{"formula": "Rb3MgH5", "sg": "I4/mcm", "case": "electrons", "xc": "HSE06 + spin-orbit coupling", "thermoelectric power at 300 K and a carrier density of 1e+18 cm⁻³ [μV K⁻¹]": -573, "thermoelectric power at 300 K and a carrier density of 1e+19 cm⁻³ [μV K⁻¹]": -376, "thermoelectric power at 300 K and a carrier density of 1e+20 cm⁻³ [μV K⁻¹]": -190, "thermoelectric power at 300 K and a carrier density of 1e+21 cm⁻³ [μV K⁻¹]": -58}
{"formula": "hexagonal La₃FeSiS₇", "sg": "P6₃", "xc": "DFT (r2SCAN)", "net magnetization [μ_B/atom]": 0.00}
{"formula": "CaAg2Bi2", "sg": "Cmcm", "xc": "r²SCAN+rVV10", "volume-specific absorption cross-section σ_abs/V of a small sphere in H₂O (400–700 nm) [μm²/μm³]": 22, "volume-specific absorption cross-section σ_abs/V of a small sphere in H₂O (700–1350 nm) [μm²/μm³]": 4.5}
{"formula": "kesterite Cu₂ZnSnS₄", "case": "Zn_Cu, 2c position, (x, y, z) = (0, 0.5, 0.25)", "xc": "r²SCAN with HSE06 band edges", "remark": "further charges may be stable", "charge-state transition level (0/+1) referenced to the VBM [eV]": 1.29, "charge-state transition level (0/+1) under the CBM [eV]": 0.02}
{"formula": "rhombohedral K₄MgBr₆", "sg": "R3̄c", "xc": "r²SCAN+rVV10", "electron DOS effective mass [mₑ]": 0.36, "effective density of states at the conduction band edge at 300 K [per cm³]": 5.4e+18, "energy of the next conduction band above the lowest one [eV]": 1.39, "valence-band hole effective mass [mₑ]": 9.9, "hole DOS effective mass [mₑ]": 17, "NV (300 K) [per cm³]": 1.7e+21}
{"formula": "monoclinic BaAg₂GeSeS₃", "sg": "Cm", "case": "n-type carriers", "xc": "r²SCAN + spin-orbit coupling", "remark": "The undoped crystal's own electrons and holes change the coefficient by 10 μV/K or more up to 10¹⁸ per cm³ at 900 K, and the second set's often at heavier doping and lower temperature too. Those values hang on the gap, and on giving electrons and holes the same relaxation time. r2SCAN usually makes a gap too narrow. HSE06 gives these bands a gap of 1.44 eV", "thermoelectric power at 300 K and a carrier density of 1e+18 cm⁻³ [μV K⁻¹]": -302, "thermoelectric power at 300 K and a carrier density of 1e+19 cm⁻³ [μV K⁻¹]": -127, "thermoelectric power at 300 K and a carrier density of 1e+20 cm⁻³ [μV K⁻¹]": -35}
{"formula": "triclinic GaAl₃O₆", "sg": "P1̄", "case": "Nd_Ga", "xc": "r²SCAN with HSE06 band edges", "remark": "4f levels left out", "charge-state transition level (0/+1) referenced to the VBM [eV]": 1.05, "charge-state transition level (0/+1) under the CBM [eV]": 4.71}
{"formula": "monoclinic Tl₂NdBiS₄", "sg": "P2/m", "xc": "hybrid DFT (HSE06)", "remark": "4f levels left out", "calculated Eg [eV]": 1.36}
{"formula": "monoclinic K₄Ge(P₂S₆)₂", "sg": "C2/c", "case": "(111̄) facet, top layer S, then a half-occupied layer of K, S, S and K", "xc": "r²SCAN+rVV10", "energy of filled surface states above the top of the valence band [eV]": 0.19, "direction-averaged surface stress (tensile positive) [N/m]": 0.0}
{"formula": "tetragonal Sr₂NiPd₃Sn₄", "sg": "P4̄m2", "xc": "DFT (r2SCAN)", "width of the photon-energy range with hyperbolic dispersion [eV]": 0.00, "average interband ε₂ between 800 and 2500 nm": 36}
{"formula": "orthorhombic Ni₈InSn₂", "sg": "Immm", "case": "In_Sn×, supercell size: 33 atoms, reference: pure elements", "xc": "hybrid DFT (HSE06)", "remark": "doubtful: it includes the strain energy of another functional's geometry", "formation energy E_f [eV]": 0.57}
{"formula": "tetragonal Sc₅Co₂Te", "sg": "I4/mcm", "xc": "DFT (r2SCAN)", "Curie point Tc [K]": 105, "mean-field critical temperature [K]": 144, "paramagnetic Curie–Weiss temperature [K]": 144, "energy width of the spin-wave spectrum [meV]": 269}
{"formula": "tetragonal Sr₂Ca₂In₂N", "sg": "I4₁/amd", "xc": "DFT (r2SCAN)", "avg. Bader vol. (Sr) [Å^3]": 21.0, "avg. Bader vol. (Ca) [Å^3]": 16.3, "avg. Bader vol. (In) [Å^3]": 48.8, "avg. Bader vol. (N) [Å^3]": 20.5}
{"formula": "monoclinic Ti₆N₅", "sg": "C2/m", "case": "(110) facet, 4.3-Å-thick slab", "xc": "DFT (r2SCAN)", "electronic DOS in a window of about ±0.2 eV centered on the Fermi energy [states/eV per atom]": 0.741}
{"formula": "tetragonal Ir₃InGa₂", "sg": "P4/mmm", "xc": "DFT (r2SCAN)", "partial DOS of Ir 5d states at EF per eV and Ir atom": 0.39, "partial DOS of In 5s states at EF per eV and In atom": 0.025, "partial DOS of In 5p states at EF per eV and In atom": 0.11, "partial DOS of Ga 4s states at EF per eV and Ga atom": 0.025, "partial DOS of Ga 4p states at EF per eV and Ga atom": 0.090}
{"formula": "W6Fe7", "sg": "R-3m", "case": "(01-12) surface, ending in W2Fe2 over Fe", "xc": "DFT (r2SCAN)", "perpendicular relaxation of the outermost tungsten atoms away from the slab's central plane [Å]": -0.28, "perpendicular relaxation of the outermost iron atoms away from the slab's central plane [Å]": 0.10}
{"formula": "bismuth oxychloride/gallium germanium telluride bilayer", "xc": "r²SCAN+rVV10 with HSE06 band edges", "remark": "this method failed a lab check: barrier for holes", "valence band offset (bottom layer relative to the top layer) [eV]": 2.84}
{"formula": "DyMnO3", "sg": "Pnma", "xc": "r²SCAN+U", "bulk modulus B0 [GPa]": 177, "expt.": "bulk modulus 170 GPa (orthorhombic perovskite, 300 K, synchrotron powder XRD in diamond anvil cell)"}
{"formula": "rhombohedral MgHg₄S₃Te₂", "sg": "R3m", "xc": "r²SCAN+rVV10", "volume per atom [Å^3/atom]": 28.8}
{"formula": "BaLaCl4", "sg": "C2/c", "xc": "r²SCAN+rVV10", "VLT (10 nm film) [%]": 81, "width of the photon-energy range with hyperbolic dispersion [eV]": 0.89, "average interband ε₂ between 800 and 2500 nm": 0.59}
{"formula": "tetragonal ZnIn₂Se₄", "sg": "I4̄", "xc": "r²SCAN+rVV10", "mean phonon frequency ⟨ω⟩ for Zn atoms [1/cm]": 143, "mean phonon frequency ⟨ω⟩ for In atoms [1/cm]": 126, "mean phonon frequency ⟨ω⟩ for Se atoms [1/cm]": 148}
{"formula": "La2MgGeO6", "sg": "R-3", "case": "N on O's site", "xc": "r²SCAN with HSE06 band edges", "zero-phonon line for electron capture in charge state 0 [eV]": 3.94, "lattice reorganization energy λ (e⁻ capture, initial q = 0) [eV]": 0.97, "average phonon energy for electron capture in charge state 0 [meV]": 55, "Huang–Rhys factor S (lower bound, electron capture, q = 0)": 17.5, "classical barrier for nonradiative electron capture in the 0 charge state [eV]": 2.29, "PL band maximum ħω_max for radiative capture of a CBM electron in charge state 0 [eV]": 2.97}
{"formula": "Ti3ZrRu4", "sg": "C2/m", "xc": "DFT (r2SCAN)", "electronic DOS in a window of about ±0.4 eV centered on the Fermi energy [states/eV per atom]": 0.279}
{"formula": "tetragonal Li₅PSe", "sg": "P4/mmm", "xc": "DFT (r2SCAN)", "lowest zone-center optical phonon frequency (negative if imaginary) [1/cm]": 120.8, "average high-frequency dielectric constant": 5.456, "orientationally averaged refractive index in the long-wavelength limit": 2.336, "birefringence n∥ − n⊥ relative to the optic axis": -0.003}